Simulation summary

| crystal | symmetry | case | theory | remark | result | lab value |
|---|---|---|---|---|---|---|
| WPt4 | #87 | - | GGA-PBEsol | - | DOS near EF (about ±0.2 eV) 0.854 states/eV per atom | - |
| Ti6C | Cmmm | on the lattice of Ti6O | MS-PBEl | - | DOS near EF (about ±0.2 eV) 0.755 states/eV per atom | - |
| Zn2VSe4 | #82 | +1.2% isotropic strain within the (001) plane | r²SCAN | - | DOS near EF (about ±0.2 eV) 0.303 states/eV per atom; spin polarization near the Fermi level 100 %; largest on-site spin moment 1.254 μ_B; strain energy Es 1.079 meV per atom; half-trace of the in-plane stress tensor (compression negative) 0.657 GPa | - |
| delafossite PdCoO2 | #166 | uniaxial strain ∥ [0001]: -1% | GGA-PBEsol | - | DOS near EF (about ±0.2 eV) 0.158 states/eV per atom; average band velocity magnitude at EF 5.381 10⁵ m/s; strain energy Es 1.590 meV per atom; uniaxial stress σ (positive in tension) -4.820 GPa | - |
| B2 FeAl | - | uniaxial strain ∥ [110]: +2% | MS0 | doubtful: the cells may be in different spin or electronic states, so their differences needn't come from the stated change | DOS near EF (about ±0.2 eV) 0.457 states/eV per atom; average band velocity magnitude at EF 3.999 10⁵ m/s; spin polarization near the Fermi level -63.42 %; largest on-site spin moment 0.763 μ_B; strain energy Es -53.26 meV per atom; uniaxial stress σ (positive in tension) -4.570 GPa | unstrained FeAl (Pm-3m): ordered moment = 0 μB (for Fe) |
| Ca2ZnAl3 | #166 | - | HSE | - | DOS near EF (about ±0.2 eV) 0.436 states/eV per atom | - |
| ordered Zn0.8Hg0.2O | #87 | - | DFT-LDA | - | DOS near EF (about ±0.2 eV) 0.075 states/eV per atom; modulus of rigidity (Hill average) 68.20 GPa; Young's modulus (Voigt–Reuss–Hill average) 183.3 GPa; elastic stiffness c11 277.8 GPa; elastic stiffness c12 152.0 GPa; elastic stiffness c13 152.7 GPa | - |
| ordered Sr1.5Ca0.5Mg | #123 | same cell size and shape as Ba3CaMg2 | r²SCAN | - | DOS near EF (about ±0.2 eV) 0.991 states/eV per atom; directionally averaged bare plasma frequency 3.753 eV; unscreened plasma energy in the basal plane 3.843 eV; ρ × λ (directional average) 18.57 10⁻¹⁶ Ω m²; in-plane ρλ product 18.19 10⁻¹⁶ Ω m²; ρ0 × λ (∥ c) 19.40 10⁻¹⁶ Ω m² | - |
| Hf4AuC2As | P-6m2 | - | vdW-DF-cx | - | DOS near EF (about ±0.2 eV) 0.444 states/eV per atom | - |
| Mn4AgC2As | P-6m2 | - | PBEsol+SOC | doubtful | DOS near EF (about ±0.2 eV) 0.533 states/eV per atom | - |
| Pb5Si3 | #8 | same cell size and shape as Sn5Si3 | r²SCAN | - | DOS near EF (about ±0.2 eV) 0.094 states/eV per atom | - |
| Zr4WC4 | #87 | - | vdW-DF-C09 | - | DOS near EF (about ±0.2 eV) 0.407 states/eV per atom | - |
| Ni2Cu7(10-10) surface | #162 | slab thickness = 15.0 Å | HSE | - | DOS near EF (about ±0.2 eV) 0.302 states/eV per atom | - |
| CsC8 | #191 | - | r²SCAN | - | DOS near EF (about ±0.2 eV) 0.208 states/eV per atom | - |
| Sn3Bi | #122 | - | HSE | - | DOS near EF (about ±0.2 eV) 0.465 states/eV per atom | - |
| NbW3CN3 | #38 | - | HSE | - | DOS near EF (about ±0.2 eV) 0.288 states/eV per atom | - |
| ZrTe | P-6m2 | +1.5% uniaxial strain along [11-20] | r²SCAN | - | DOS near EF (about ±0.2 eV) 0.144 states/eV per atom; strain energy Es 1.438 meV per atom; uniaxial stress σ (positive in tension) 1.331 GPa | - |
| V2Sn | #139 | -2% isotropic strain within the (100) plane | WC | - | DOS near EF (about ±0.2 eV) 0.677 states/eV per atom; average band velocity magnitude at EF 3.181 10⁵ m/s | - |
| MgRhGa | #189 | - | DFT-LDA | - | DOS near EF (about ±0.2 eV) 0.372 states/eV per atom | - |
| CoCu3Al5(100) surface | #119 | slab thickness = 8.0 Å | HSE | - | DOS near EF (about ±0.2 eV) 0.257 states/eV per atom; spin polarization near the Fermi level -10.81 %; largest on-site spin moment 1.708 μ_B | - |
| HfTa | #221 | -1.5% isotropic strain within the (001) plane | LDA (VWN) | - | DOS near EF (about ±0.2 eV) 1.807 states/eV per atom; average band velocity magnitude at EF 4.385 10⁵ m/s | - |
| HfRuN2 | #51 | - | GGA-PBEsol | - | DOS near EF (about ±0.2 eV) 0.511 states/eV per atom | - |
| Ti2VSn2S10 | #12 | 2D sheet, layer number N = 1 | rVV10 | - | DOS near EF (about ±0.2 eV) 0.247 states/eV per atom; spin polarization near the Fermi level 93.06 %; largest on-site spin moment 0.937 μ_B | - |
| Ag8In | I4/mmm | - | r²SCAN | doubtful | DOS near EF (about ±0.2 eV) 0.288 states/eV per atom | - |
| LaYFe2CSi2 | Cm | +1.2% uniaxial strain along [010] | r²SCAN | - | DOS near EF (about ±0.2 eV) 0.423 states/eV per atom; strain energy Es 1.495 meV per atom; uniaxial stress σ (positive in tension) 2.353 GPa | - |
| L12 Pt3In(311) surface | #221 | slab thickness = 3.6 Å | SG4 | - | DOS near EF (about ±0.2 eV) 0.833 states/eV per atom | - |
| TaMoIr2 | #47 | - | GGA-PBEsol | - | DOS near EF (about ±0.2 eV) 0.768 states/eV per atom; average band velocity magnitude at EF 5.276 10⁵ m/s; modulus of rigidity (Hill average) 156.8 GPa; Young's modulus (Voigt–Reuss–Hill average) 404.0 GPa; directionally averaged bare plasma frequency 7.387 eV; ρ × λ (directional average) 6.431 10⁻¹⁶ Ω m² | - |
| Zr3Rh2Ga4 | #174 | - | HSE | - | DOS near EF (about ±0.2 eV) 0.238 states/eV per atom | - |
| CuInTe2 | #160 | - | GGA-PBEsol | - | DOS near EF (about ±0.2 eV) 0.134 states/eV per atom; modulus of rigidity (Hill average) 17.60 GPa; Young's modulus (Voigt–Reuss–Hill average) 47.18 GPa; elastic stiffness c11 76.77 GPa; elastic stiffness c12 40.42 GPa; elastic stiffness c13 29.74 GPa | CuInTe2 (chalcopyrite, I-42d): Young's modulus = 64 GPa (ultrasound) |
| Zr2AuIn3 | #166 | same cell size and shape as Zr2AuAl3 | r²SCAN | - | DOS near EF (about ±0.2 eV) 0.379 states/eV per atom | - |
| HfTaGe | P4/nmm | (001) surface, 14.8 Å film | r2SCAN+SOC | - | DOS near EF (about ±0.2 eV) 0.873 states/eV per atom | - |
| Zr5Te4 | I4/m | +1.6% biaxial strain in the (001) plane, other dimensions held | GGA-PBEsol | - | DOS near EF (about ±0.2 eV) 0.631 states/eV per atom; strain energy Es 6.485 meV per atom; half-trace of the in-plane stress tensor (compression negative) 2.533 GPa | - |